- ZnGe(SO$_4$)$_3$ [#161]: r2SCAN meta-GGA NLO coefficient d$_{powder}$ 0.67 pm/V, largest second-harmonic generation d coefficient for all-parallel polarisations 0.84 pm/V, Miller's rule coefficient Δ 0.144 pm/V
- hexagonal zirconium(II) oxide [#189]: HSE06 + spin-orbit coupling Seebeck coefficient α at 300 K without doping -10 μV/K, Seebeck coefficient α at 600 K without doping -22 μV/K, Seebeck coefficient α at 900 K without doping -26 μV/K
- Na1 O8 S2 Sc1 [C2/m]: r2SCAN meta-GGA stiffness matrix element C$_{46}$ 11.7 GPa
- ordered In$_{0.5}$Al$_{0.5}$Sb [#115]: HSE06 + spin-orbit coupling thermoelectric power of the undoped crystal at 600 K with density-of-states scattering -594 μV/K, thermoelectric power of the undoped crystal at 900 K with density-of-states scattering -362 μV/K
- Ca$_2$Mn$_2$O$_5$ (calcium manganese oxide) [#55]: r²SCAN+U per-atom electron population of the occupied Mn(3d) states 5.0, VBM-referenced center of mass of the occupied Mn 3d partial DOS -3.37 eV, per-atom electron population of the occupied O(2p) states 5.2, VBM-referenced center of mass of the occupied O 2p partial DOS -2.66 eV
- ZnTe [F-43m], Al on Zn's site next to Al on Zn's site: HSE06 hybrid DFT (2+/0) level relative to the valence band maximum 1.74 eV, (2+/0) level's depth below the conduction band minimum 0.50 eV
- intermetallic LaIrZn$_2$ [#63]: r2SCAN meta-GGA electric field gradient V$_{zz}$ at La 5.91 ×10²¹ V/m², magnitude of e²qQ/h at the La site 29.4 MHz, highest nuclear quadrupole resonance frequency of lanthanum 6.30 MHz, electric field gradient V$_{zz}$ at Zn 3.36 ×10²¹ V/m², quadrupole asymmetry parameter for zinc 0.25
- IrPdO$_4$ (iridium palladium oxide) [#65], +2.25% biaxial (001) strain at constant perpendicular cell length: SevenNet-0 (machine-learned potential) lowest optical-branch frequency at the BZ center (negative for an imaginary mode) 127.2 cm⁻¹
- Sn2S3Te [Pm]: optPBE-vdW formation energy per atom -0.36 eV atom⁻¹
- KSmSe$_2$ (potassium samarium selenide) [#166], pressure: 1.5 GPa: DFT (PBEsol) lowest optical-branch frequency at the BZ center (negative for an imaginary mode) 105.9 cm⁻¹
- cubic AlAs(110)/hexagonal MoS$_2$(0001) junction: r²SCAN+rVV10 W$_{sep}$ 0.25 J m-2, shortest nearest-neighbour distance across the interface 3.44 Å, interfacial dipole energy -0.11 eV
- RbRuO4 [I41/a]: r2SCAN meta-GGA hole effective mass m$_h$* in the (001) plane 17 m_0
- Sr$_2$Pt$_4$ZnSb$_3$ (strontium platinum zinc antimonide) [#115]: r2SCAN meta-GGA σ$_{abs}$/V for a small spherical nanoparticle in water at λ = 400–700 nm 24 μm²/μm³, σ$_{abs}$/V for a small spherical nanoparticle in water at λ = 700–1350 nm 7.8 μm²/μm³
- kermesite (antimony oxysulfide): r²SCAN+rVV10 per-atom electron population of the occupied Sb(5s) states 1.7, VBM-referenced center of mass of the occupied Sb 5s partial DOS -7.46 eV, per-atom electron population of the occupied Sb(5p) states 1.9, VBM-referenced center of mass of the occupied Sb 5p partial DOS -3.42 eV, per-atom electron population of the occupied O(2p) states 5.0, VBM-referenced center of mass of the occupied O 2p partial DOS -3.79 eV
- cubic KBr(100)/ε-GaSe(0001) junction: r²SCAN+rVV10 W$_{sep}$ 0.203 J m-2, shortest nearest-neighbour distance across the interface 3.73 Å, interfacial dipole energy -0.206 eV
- intermetallic CeMgAg [#189]: r2SCAN meta-GGA formation energy per atom -0.20 eV atom⁻¹
- Zr$_2$CSb [#194]: PBEsol + spin-orbit coupling ħΩ_p 5.0 eV, r.m.s. band velocity at the Fermi level 0.57 ×10⁶ m/s, N_↑(E$_F$) + N_↓(E$_F$) 0.51 per eV per atom, electron–phonon coupling constant λ 0.50, transport electron-phonon coupling constant 0.52, phonon energy at 50% of the integrated transport EPC strength λ$_{tr}$ 17 meV
- BiCO$_3$ [#166]: r²SCAN+rVV10 1D u$_{rms}$(Bi) at 0 K 0.035 Å, 1D u$_{rms}$(C) at 0 K 0.055 Å, 1D u$_{rms}$(O) at 0 K 0.067 Å
- LaHfNbO$_6$ (lanthanum hafnium niobium oxide) [#149]: DFT (PBEsol) cell volume per atom 14.0 Å^3/atom
- hcp elemental ruthenium [#194]: PBEsol+DMFT largest long-lived d-shell local moment in the paramagnetic state 0.081 μB, maximum equal-time d-shell moment 1.583 μB, quasi-particle mass in units of the bare band mass 1.182
- CaZn(CO$_3$)$_2$ [#148], chlorine substitutional on oxygen (Cl$_\text{O}$), growth conditions most conducive to defect formation: r²SCAN with HSE06 band edges E$_f$(q = +1, E$_F$ = E$_{VBM}$) -0.19 eV, E$_f$(q = 0, E$_F$ = E$_{VBM}$) 3.80 eV, E$_f$(q = -1, E$_F$ = E$_{VBM}$) 7.80 eV
- Sc$_3$Hf$_5$N$_8$ (scandium hafnium nitride) [#166]: r2SCAN meta-GGA calculated band gap E$_g$ 0.00 eV
- intermetallic CrNiRu [#11]: r2SCAN meta-GGA resistivity–mean free path product along the worst axis 20.7 ×10⁻¹⁶ Ω m²
- Rb3InAs2 [Ibam]: HSE06 hybrid DFT calculated band gap E$_g$ 1.06 eV
- Ga4Al2AsP5 [Cm]: DFT (PBEsol) static dielectric constant ε$_0$ 12.0
- intermetallic Ti$_2$PdIn [#123]: r2SCAN meta-GGA shortest Ti–Pd bond length 2.77 Å, minimum In–In interatomic distance 2.91 Å
- intermetallic Mg$_3$TiNi$_2$ [#227]: r2SCAN meta-GGA electron-phonon resistivity at 300 K 29.0 uOhm cm
- GeSi2O6 [Pnma]: r²SCAN+rVV10 CB to CB+1 separation ΔE at the CBM k-point 0.33 eV, minimum energy spacing between the highest and second-highest valence bands near the band edge 0.00 eV, smallest principal effective mass of holes 1.22 m_0, absolute VBM offset between spin channels 0.00 eV, energy separation between the highest and second-highest valence bands at the VBM k-point 0.00 eV
- Rb$_2$Na$_4$AsP [#25]: PET-MAD-S 1.6 (machine-learned potential) bulk modulus B$_0$ 17 GPa
- AgInSiS4 [I-4], at 300 K: r2SCAN meta-GGA lattice thermal conductivity 1.9 W m-1 K-1, isotopically pure κ$_{ph}$ 1.9 W m-1 K-1, polycrystalline lattice thermal conductivity (100 nm grain size) 1.1 W m-1 K-1, phononic thermal diffusivity 1.2 mm²/s, constant-volume heat capacity 1.50 MJ/(m³ K), heat-capacity-weighted anharmonic phonon linewidth as a percentage of frequency 2.8
- intermetallic Hg$_5$Tl$_7$ [#12]: r²SCAN+rVV10 formation energy per atom -0.01 eV atom⁻¹
- C$_5$H$_6$Br$_2$N$_2$O$_2$ [#62]: r²SCAN+rVV10 cell volume per atom 11.4 Å^3/atom [measured: volume = 12.37 Å³/atom (291 K, diffraction)]